* Ga2 Pt2 Y1 (#139): PBE average volume per atom 19 Å³/atom
* InN (F-43m): r²SCAN average volume per atom 16 Å³/atom; vs experimental value: InN (P63mc): volume 15.39 Å³/atom (diffraction)
* As2 Mg2 Sr1 (#139): r²SCAN average volume per atom 24 Å³/atom
* Al1 F4 K1 (#127): r²SCAN average volume per atom 13 Å³/atom; vs experimental value: volume 13.06 Å³/atom (diffraction)